First-principles data

Ca2ZnSi2O7 (P-421m) by r2SCAN+rVV10 => static dielectric constant κ 10 [observed: static permittivity = 11 (polycrystal, microwave measurement)]
monoclinic CePb₂Tl₃Te₆ (#12) by r2SCAN+rVV10 => number of electrons in occupied 5d states per Ce atom 2.2, number of electrons in occupied 4f states per Ce atom 1.0, Ce 4f-band center vs. EF (occupied states) -0.61 eV, number of electrons in occupied 5s states per Te atom 1.7, Te 5s-band center vs. EF (occupied states) -10.40 eV, number of electrons in occupied 5p states per Te atom 4.3
monoclinic Ga₂Au₆Sr (#12), V_Sr (q = 0), supercell of 36 atoms by GGA-PBEsol => density of states within about 0.4 eV of the Fermi energy 0.340 states/eV per atom
tetragonal Sn₄In₃ZnBa₂ (#115) by r²SCAN => optical dielectric constant (real part, 633 nm) 2.6, imaginary relative permittivity (2nk) at 633 nm 28
triclinic YPSe₃S (#2), Br_Se, most favourable growth environment for this defect, position 2i, (x, y, z) = (0.43, 0.26, 0.38) by r2SCAN+rVV10 with HSE06 band edges => E_form (EF at midgap) 1.07 eV
CaFe2O4-type Co₂CaO₄, Coᵢ, under the most favorable growth conditions for the defect by r2SCAN with HSE06 band edges => E_form (EF at midgap) 5.41 eV
rhombohedral Al₃CuHf₂ (#166), (101̄4)-oriented surface by r2SCAN+rVV10 => surface energy γ 2.3 J m⁻²
orthorhombic NaCN₄H₃O (#51), atomically thin sheet, 1L by r²SCAN => surface ionization energy 6.8 eV
monoclinic BeCsCl₃ (#12) by r²SCAN (remark: doubtful) => reciprocal of the direction-averaged inverse hole effective mass 4.468 mₑ
hexagonal Ir₃Re (#194), (101̄0)-oriented surface by r²SCAN => workfunction 5.4 eV
rhombohedral AlNaS₂ (#166) by r2SCAN+rVV10 => calculated E_gap 3.1 eV
rhombohedral AlGaS₃ (#161) by PET-OMAD-S (machine-learned potential) (remark: without LO-TO splitting) => top zone-centre optical mode 387 cm⁻¹
CaF2-type UN₂ by HSE06 with spin–orbit coupling => intrinsic σ/τ at 900 K 0.011 ×10¹⁸ per Ω m s
orthorhombic GaScMgO₄ (#74), Al_Mg, under the most favorable growth conditions for the defect by r2SCAN with HSE06 band edges => E_form (EF at midgap) -0.53 eV
monoclinic Zn₆Au₂Mn (#12) by r²SCAN => Vzz(Mn) 3.28 ×10²¹ V/m², Mn quadrupolar asymmetry parameter ηQ 0.05, abs(CQ) for Mn 26.2 MHz, highest NQR transition frequency for Mn 7.85 MHz
trigonal SnScTlF₆ (#143) by r2SCAN with spin–orbit coupling => spin splitting of the valence band 4 meV, conduction band spin-splitting energy 150 meV